Computed values

Task: estimate the PET-OMAD-S+D3(BJ) (machine-learned potential) result for InGa₂TeSe₂ [P3m1, No. 156] (ε_biax = -2% in the (0001) plane).
Answer: volume 25.3 Å³/atom

Q: What does r²SCAN+rVV10 give for C₅H₄CuN₂O₄ [P2₁/c, No. 14]?
A: The volume is 9.9 Å³/atom.

Q: What does SevenNet-l3i5+D3(BJ) (machine-learned potential) give for Al₂NP [Pmc2₁, No. 26] (-1.5% uniaxial strain parallel to [010])?
A: The volume is 14.1 Å³/atom.

Q: What does r²SCAN give for MgTe [Fm-3m] (remark: doubtful: two programs disagree under PBEsol)?
A: The volume is 26.3 Å³/atom.
When MgTe (P63mc) is measured, the volume is 33.00 Å³/atom (diffraction).

Q: What does r²SCAN give for a disordered solid solution of Hf₀.₂₅Sc₀.₇₅Ge₂ [Cmcm, No. 63]?
A: The volume is 18.2 Å³/atom.

Q: What does GGA-PBEsol give for K₆AlO₃ [P1̄, No. 2]?
A: The volume is 37.9 Å³/atom.

Q: What does r²SCAN+rVV10 give for Nb3VSe8 [R3m]?
A: The volume is 22.1 Å³/atom.

Q: What does r²SCAN give for Ca2WSeO8 [I-4]?
A: The volume is 12.8 Å³/atom.

Task: estimate the HSE result for BaSrLa₂N₂O₂ [R3m, No. 160] (SL with (m, n) = (1, 1)).
Answer: volume 18.9 Å³/atom

Q: What does r²SCAN give for SrAg₂Ga₃ [Cmcm, No. 63]?
A: The volume is 20.9 Å³/atom.

Q: What does rSCAN give for Li₂BaSe₂ [I4/mmm, No. 139]?
A: The volume is 23.0 Å³/atom.

Task: estimate the MACE-MPA-0+D3(BJ) (machine-learned potential) result for MgVF₆ [C2/m, No. 12].
Answer: volume 14.4 Å³/atom

Task: estimate the r²SCAN result for Ra3Mo2O9 [R-3c].
Answer: volume 15.7 Å³/atom

Q: What does PET-MAD-S 1.6 (machine-learned potential) give for MgSn2Bi2 [R-3m]?
A: The volume is 30.1 Å³/atom.

Task: estimate the r²SCAN result for Sc₃SiTe₂ [C2/m, No. 12].
Answer: volume 23.9 Å³/atom

Q: What does r²SCAN+rVV10 give for Ba₂Cd₂P₃ [C2/m, No. 12]?
A: The volume is 26.6 Å³/atom.

Q: What does SevenNet-l3i5 (machine-learned potential) give for Ba₂MgRhO₆ [Fm3̄m, No. 225] (remark: not the ground state)?
A: The volume is 13.7 Å³/atom.

Task: estimate the PET-OMat-S (machine-learned potential) result for Sr₄MgIn₃ [R3̄m, No. 166].
Answer: volume 34.4 Å³/atom

Task: estimate the EAM (force field) result for Ti4Mo3 [C2/m] (+1.5% biaxial strain in the (100) plane).
Answer: volume 17.1 Å³/atom

Q: What does r²SCAN give for Ni3Au2In2 [R-3m]?
A: The volume is 15.7 Å³/atom.

Q: What does GGA-PBEsol give for ScCoNiGe2 [I-4m2]?
A: The volume is 14.5 Å³/atom.

Task: estimate the MACE-MPA-0 (machine-learned potential) result for CoAg₄Cu₃ [P3m1, No. 156] (ε_biax = -0.75% in the (101̄0) plane).
Answer: volume 15.0 Å³/atom

Task: estimate the r²SCAN result for Eu₂PtH₄ [I4/mmm, No. 139].
Answer: volume 13.4 Å³/atom

Q: What does r²SCAN+D3(BJ)-ATM give for C₂H₂BClF₃N [P1̄, No. 2] (at 1 gigapascals)?
A: The volume is 11.5 Å³/atom.
Experimentally, C2H2BClF3N (P-1) at ambient pressure has a volume of 12.98 Å³/atom (173 K, diffraction).

Task: estimate the GGA-PBEsol result for BaNiO₃ [P6₃mc, No. 186] (ε_biax = +1% in the (101̄0) plane).
Answer: volume 13.1 Å³/atom
Experimentally, unstrained BaNiO3 (P63mc) has a volume of 13.20 Å³/atom (diffraction).

Task: estimate the r²SCAN+U result for Na₃ScCr₂O₆ [C2/m, No. 12].
Answer: volume 10.6 Å³/atom

Task: estimate the r²SCAN result for Ca₃AgO₄ [Pm3̄m, No. 221].
Answer: volume 13.3 Å³/atom

Task: estimate the r²SCAN+U result for FeCrF₆ [R3̄, No. 148].
Answer: volume 12.1 Å³/atom

Task: estimate the r²SCAN result for Y₆P₅ [C2/m, No. 12].
Answer: volume 24.5 Å³/atom

Q: What does r²SCAN+D4 give for Pt₅Te₆ [R3̄m, No. 166]?
A: The volume is 23.5 Å³/atom.

Q: What does r²SCAN+rVV10 give for LaY₂As₃ [Immm, No. 71]?
A: The volume is 26.1 Å³/atom.

Q: What does r²SCAN+U+rVV10 give for K₂CoBr₆ [R3̄m, No. 166]?
A: The volume is 28.3 Å³/atom.